r2SCAN+U run on orthorhombic Mn1 Pb1 S4 Sr1 [Fdd2] finished: largest local moment = 4.29 μB, spontaneous magnetization = 0.00 T, energetic preference for ferromagnetism over the lowest-lying alternative ordering = -10 meV per magnetic atom
r2SCAN+rVV10 run on trigonal Mn1 P5 Sc3 Ti1 [P3m1] (remark: the magnetic order is undecided) finished: largest local moment = 3.61 μB, spontaneous magnetization = 0.26 T, magnitude of the spin polarisation P at the Fermi energy = 15 %, energetic preference for ferromagnetism over the lowest-lying alternative ordering = 0.0 meV per magnetic atom
r²SCAN run on rhombohedral Cu1 Ga2 Mn4 Zn1 [R-3m] (remark: the magnetic order is undecided) finished: largest local moment = 3.72 μB, spontaneous magnetization = 0.00 T, magnitude of the spin polarisation P at the Fermi energy = 0.00 %, energetic preference for ferromagnetism over the lowest-lying alternative ordering = -2 meV per magnetic atom
r²SCAN run on rhombohedral Al2 Co1 Fe4 Ti1 [R3m] finished: largest local moment = 2.78 μB, spontaneous magnetization = 1.08 T, magnitude of the spin polarisation P at the Fermi energy = 47 %, energetic preference for ferromagnetism over the lowest-lying alternative ordering = 15 meV per magnetic atom
r²SCAN run on monoclinic B2 Fe1 Rh1 Ru4 Ti2 [P2/m] finished: largest local moment = 3.20 μB, spontaneous magnetization = 0.02 T, magnitude of the spin polarisation P at the Fermi energy = 4 %, energetic preference for ferromagnetism over the lowest-lying alternative ordering = -39 meV per magnetic atom; vs measured: B2 Fe1 Rh1 Ru4 Ti2 (P4/mbm): saturation moment per atom = 0.06 μB (5 K, at 7 T)
r²SCAN run on orthorhombic Lu2 O5 Ru1 [P2_12_12_1] (remark: the magnetic order is undecided) finished: largest local moment = 1.11 μB, spontaneous magnetization = 0.24 T, energetic preference for ferromagnetism over the lowest-lying alternative ordering = 0.0 meV per magnetic atom
r²SCAN run on hexagonal Al1 Hf2 Mn3 [P6_3/mmc] (remark: the magnetic order is undecided) finished: largest local moment = 3.18 μB, spontaneous magnetization = 0.00 T, magnitude of the spin polarisation P at the Fermi energy = 0.00 %, energetic preference for ferromagnetism over the lowest-lying alternative ordering = -61 meV per magnetic atom
r²SCAN run on hexagonal B2 Fe8 Lu1 Sc1 [P6/mmm] finished: largest local moment = 2.78 μB, spontaneous magnetization = 1.29 T, magnitude of the spin polarisation P at the Fermi energy = 8 %, energetic preference for ferromagnetism over the lowest-lying alternative ordering = 27 meV per magnetic atom
r2SCAN+U run on monoclinic Ca1 La1 Mo1 O6 Ti1 [P2_1] finished: largest local moment = 1.64 μB, spontaneous magnetization = 0.00 T, energetic preference for ferromagnetism over the lowest-lying alternative ordering = -14 meV per magnetic atom
r²SCAN run on CoGaGe [P4/nmm] (remark: the magnetic order is undecided) finished: largest local moment = 0.75 μB, spontaneous magnetization = 0.00 T, magnitude of the spin polarisation P at the Fermi energy = 0.00 %, energetic preference for ferromagnetism over the lowest-lying alternative ordering = -0.7 meV per magnetic atom
r²SCAN run on rhombohedral Co1 Ni2 Sc4 [R-3m] finished: largest local moment = 0.98 μB, spontaneous magnetization = 0.00 T, magnitude of the spin polarisation P at the Fermi energy = 0.00 %, energetic preference for ferromagnetism over the lowest-lying alternative ordering = -5 meV per magnetic atom
r2SCAN+U run on monoclinic Cu1 Hg3 O4 [C2/c] finished: largest local moment = 0.64 μB, spontaneous magnetization = 0.00 T, energetic preference for ferromagnetism over the lowest-lying alternative ordering = -8 meV per magnetic atom
r²SCAN run on hexagonal Hf1 La2 O4 [P6_3/mmc] (remark: the magnetic order is undecided) finished: largest local moment = 0.05 μB, spontaneous magnetization = 0.04 T, magnitude of the spin polarisation P at the Fermi energy = 6 %
r²SCAN run on hexagonal Gd1 In1 Mg1 [P-62m] finished: largest local moment = 7.24 μB, spontaneous magnetization = 0.00 T, magnitude of the spin polarisation P at the Fermi energy = 0.00 %, energetic preference for ferromagnetism over the lowest-lying alternative ordering = -33 meV per magnetic atom
r²SCAN run on tetragonal As3 Sc3 Sr1 [P4/nmm] (remark: the magnetic order is undecided) finished: largest local moment = 0.05 μB, spontaneous magnetization = 0.02 T, magnitude of the spin polarisation P at the Fermi energy = 13 %
r²SCAN run on tetragonal Al8 Fe6 Ru1 [P4/mmm] finished: largest local moment = 2.27 μB, spontaneous magnetization = 0.23 T, magnitude of the spin polarisation P at the Fermi energy = 17 %, energetic preference for ferromagnetism over the lowest-lying alternative ordering = -57.4 meV per magnetic atom
r²SCAN run on orthorhombic Sb10 Sr11 [Immm] finished: largest local moment = 0.19 μB, spontaneous magnetization = 0.00 T, magnitude of the spin polarisation P at the Fermi energy = 0.00 %, energetic preference for ferromagnetism over the lowest-lying alternative ordering = -5 meV per magnetic atom
r2SCAN+U run on triclinic Ge1 Ni1 O7 Si2 [P1] (remark: the magnetic order is undecided) finished: largest local moment = 1.71 μB, spontaneous magnetization = 0.21 T, energetic preference for ferromagnetism over the lowest-lying alternative ordering = 0.0 meV per magnetic atom
r²SCAN run on trigonal Gd1 In1 O2 [P-3m1] (remark: the magnetic order is undecided) finished: largest local moment = 6.87 μB, spontaneous magnetization = 0.12 T, magnitude of the spin polarisation P at the Fermi energy = 30 %, energetic preference for ferromagnetism over the lowest-lying alternative ordering = -2 meV per magnetic atom
r²SCAN run on cubic Ag2 Mg1 W1 [Fm-3m] finished: largest local moment = 1.67 μB, spontaneous magnetization = 0.00 T, magnitude of the spin polarisation P at the Fermi energy = 0.00 %, energetic preference for ferromagnetism over the lowest-lying alternative ordering = -22 meV per magnetic atom
r2SCAN+U+rVV10 run on spinel Cu2GeO4 [I4_1/amd] finished: largest local moment = 0.72 μB, spontaneous magnetization = 0.00 T, energetic preference for ferromagnetism over the lowest-lying alternative ordering = -13 meV per magnetic atom; vs measured: ordered moment = 0.89 μB (for Cu, 2 K, neutron powder diffraction)
r2SCAN+rVV10 run on Zr2Fe3Os [P63/mmc] (remark: the magnetic order is undecided) finished: largest local moment = 2.56 μB, spontaneous magnetization = 0.78 T, magnitude of the spin polarisation P at the Fermi energy = 26 %, energetic preference for ferromagnetism over the lowest-lying alternative ordering = 1 meV per magnetic atom
r2SCAN+U run on monoclinic Ca1 F7 Ni1 Y1 [P2_1] finished: largest local moment = 1.75 μB, spontaneous magnetization = 0.00 T, energetic preference for ferromagnetism over the lowest-lying alternative ordering = -13 meV per magnetic atom
r²SCAN run on monoclinic Mn4 N3 [P2_1] finished: largest local moment = 3.51 μB, spontaneous magnetization = 0.00 T, magnitude of the spin polarisation P at the Fermi energy = 0.00 %, energetic preference for ferromagnetism over the lowest-lying alternative ordering = -302 meV per magnetic atom
r²SCAN run on VMoO2 [R-3m] finished: largest local moment = 1.47 μB, spontaneous magnetization = 0.00 T, magnitude of the spin polarisation P at the Fermi energy = 0.00 %, energetic preference for ferromagnetism over the lowest-lying alternative ordering = -66 meV per magnetic atom